| crystal | symmetry | system | functional | remark | result |
|---|---|---|---|---|---|
| CsLaCdTe3 | Cmcm, No. 63 | - | HSE06 hybrid DFT | - | calculated band gap 2.5 eV |
| Sc2Ru5ZnB2 | P4/mbm, No. 127 | - | r2SCAN meta-GGA | - | permittivity at 633 nm (ε1) -3.2; permittivity at 633 nm (ε2) 14 |
| vanadia | C2/m, No. 12 | - | r2SCAN with spin–orbit coupling | - | valence spin splitting 0.00 meV; valence spin splitting coefficient α 0.00 eV Å; conduction spin splitting 0.00 meV; conduction spin splitting coefficient α 0.00 eV Å |
| C7H10N2O2 | P-1, No. 2 | - | HSE06 hybrid DFT | - | calculated band gap 4.6 eV |
| GeRuSe | Pmn21, No. 31 | - | r2SCAN meta-GGA | - | elastic constant (C11) 235 GPa; elastic constant (C12) 88.4 GPa; elastic constant (C13) 38.2 GPa; elastic constant (C22) 271 GPa; elastic constant (C23) 93.0 GPa; elastic constant (C33) 315 GPa |
| cobalt(III) phosphate | C2221, No. 20 | - | r2SCAN+U | - | field gradient Vzz (Co) -18.3 ×10²¹ V/m²; field gradient's asymmetry (Co) 0.34; quadrupole coupling size (Co) 186 MHz; highest NQR line (Co) 39.4 MHz; field gradient Vzz (P) 0.52 ×10²¹ V/m²; field gradient's asymmetry (P) 0.49 |
| 2H-tantalum disulphide | - | +3% uniaxial strain along [1-100], other dimensions held | HSE06+D3(BJ) | - | calculated band gap 0.0 eV |
| Na4ScIn3Si8O24 | C2, No. 5 | - | r2SCAN meta-GGA | - | mean Bader charge (Na) 0.89 e; mean Bader charge (Sc) 2.16 e; mean Bader charge (In) 2.06 e; mean Bader charge (Si) 3.33 e; mean Bader charge (O) -1.61 e |
| Mo2As2P | Cm, No. 8 | - | r2SCAN+SOC | - | calculated band gap 0.0 eV |
| Ag5Al2 | Immm, No. 71 | - | r2SCAN meta-GGA | - | colour CIELAB (L*) 90; colour CIELAB (a*) 0.00; colour CIELAB (b*) 1; colour CIELAB (C*) 1 |
| AlB7N4P4 | Cm, No. 8 | two-dimensional structure, 2 layers | HSE06+D3(BJ) | - | density of states within about 0.2 eV of the Fermi level 0.042 states/eV per atom |
| Ba12Pd5Pt | C2/m, No. 12 | - | r2SCAN+rVV10 | metallic, and in good metals electrons carry most of the heat | bulk over shear modulus 2.37; longitudinal sound speed 2.14 km/s; transverse sound speed 1.11 km/s; mean sound speed 1.24 km/s; Debye temperature 104 K; minimum lattice thermal conductivity 0.19 W/(m K) |
| Cs2CuFeBr6 | I4/mmm, No. 139 | - | r2SCAN+U+rVV10 | - | hole mass (in the ab plane) 0.58 m_e; hole mass (along c) 0.88 m_e |
| P-6m2 ZrTe(11-20) on F-43m GaP(111)B | - | - | r2SCAN+rVV10 | this method failed a lab check: work of separation | work of separation 1.64 J/m² |
| CaNi3Al2 | P6/mmm | - | r2SCAN+rVV10 | - | density 5.07 g/cm³; energy above competing phases 26 meV/atom; cohesive energy 4.53 eV/atom; states at Fermi level 0.29 per eV per atom |
| SrYAuTe2Se | Cmcm, No. 63 | - | r2SCAN+rVV10 | - | mean Bader basin volume (Sr) 19.9 Å³; mean Bader basin volume (Y) 15.8 Å³; mean Bader basin volume (Au) 25.0 Å³; mean Bader basin volume (Te) 39.4 Å³; mean Bader basin volume (Se) 29.5 Å³ |
| InGa2N3 | Cmc21, No. 36 | H in an interstitial position (H_i) | DD-RSH-CAM | - | transition level above valence band (+1/0) 2.41 eV; transition level below conduction band (+1/0) 0.02 eV |
| Ba2Au4InGa3 | P-4m2 | - | r2SCAN meta-GGA | - | field gradient Vzz (Ba) 2.10 ×10²¹ V/m²; field gradient's asymmetry (Ba) 0.14; quadrupole coupling size (Ba) 12.0 MHz; highest NQR line (Ba) 6.02 MHz; field gradient Vzz (In) -4.47 ×10²¹ V/m²; field gradient's asymmetry (In) 0.00 |
| BiMg2GaO6 | R3, No. 146 | - | HSE06 hybrid DFT | - | electronic permittivity 4.25; refractive index 2.06; birefringence 0.004; reflectance below the gap 0.120; electronic polarisability 13.6 Å³ per formula unit |
| (10-11) Sc5Sn3 surface | P63/mcm, No. 193 | top layer Sc, then Sn | r2SCAN meta-GGA | - | surface energy 1.4 J/m² |
| Ag2GeTe3 | Cmc21, No. 36 | - | HSE06 with spin–orbit coupling | - | undoped Seebeck coefficient (a, 300 K) -670 μV/K; undoped Seebeck coefficient (a, 600 K) -344 μV/K; undoped Seebeck coefficient (a, 900 K) -204 μV/K; undoped Seebeck coefficient (b, 300 K) -402 μV/K; undoped Seebeck coefficient (b, 600 K) -139 μV/K; undoped Seebeck coefficient (b, 900 K) 7 μV/K |
| BaTiSi3O9 | P-6c2 | - | r2SCAN meta-GGA | - | rms displacement at 298 K (Ba, c) 0.131 Å; rms displacement at 298 K (Ba, perpendicular to c) 0.095 Å; rms displacement at 298 K (Ti, c) 0.062 Å; rms displacement at 298 K (Ti, perpendicular to c) 0.070 Å; rms displacement at 298 K (Si, c) 0.069 Å; rms displacement at 298 K (Si, perpendicular to c) 0.062 Å |
| LaIrGa | Pnma, No. 62 | - | r2SCAN meta-GGA | - | states at Fermi level with spin-orbit coupling 0.61 per eV per atom |
| MoNiAs | P-62m, No. 189 | - | PBEsol+DMFT | - | calculated band gap 0.0 eV |
| CaZn3O4 | Cm, No. 8 | La at the Ca position (La_Ca), in the growth that favours it most | r2SCAN with HSE06 band edges | further charges may be stable | formation energy with Fermi level at valence band top (charge +1) -2.23 eV |
| Rb3NaI4 | Cmmm, No. 65 | - | DFT (PBEsol) | - | static dielectric constant 7 |
| infinite-layer CaCuO2 | - | Cu(2p) photoemission peak, reference: copper, in space group 225 | r2SCAN meta-GGA | Divalent Cu's line probably comes out about 1.5 eV too low, so even the shift's sign may be wrong | initial state part of the shift 0.22 eV |
| MoInZn2 | P4/mmm, No. 123 | - | DFT (PBEsol) | without LO-TO splitting | highest zone-center phonon frequency 216 cm⁻¹ |
| Hf3Rh | Pm-3n | - | r2SCAN meta-GGA | - | volume 19 Å³ per atom |
| Zr3VC3N | R3m, No. 160 | - | r2SCAN meta-GGA | - | density 6.608 g/cm³; mean distance to the nearest neighbour 2.240 Å; lattice constant a 3.238 Å; lattice constant c 31.11 Å; mean distance from the Zr site to its 6 nearest neighbours 2.309 Å |
| Cu2OF2 | Fddd, No. 70 | - | r2SCAN+U | - | Neel temperature 43 K; mean field temperature 77 K; Curie Weiss temperature -25 K; magnon bandwidth 51 meV; fastest magnon speed 20 km/s |
| NiTi2(PO4)3 | R-3c, No. 167 | - | r2SCAN+U | - | shear modulus 63.6 GPa; Young's modulus 167 GPa; Poisson ratio 0.31; density 3.35 g/cm³; hydrostatic bulk modulus 145 GPa; universal anisotropy index 0.08 |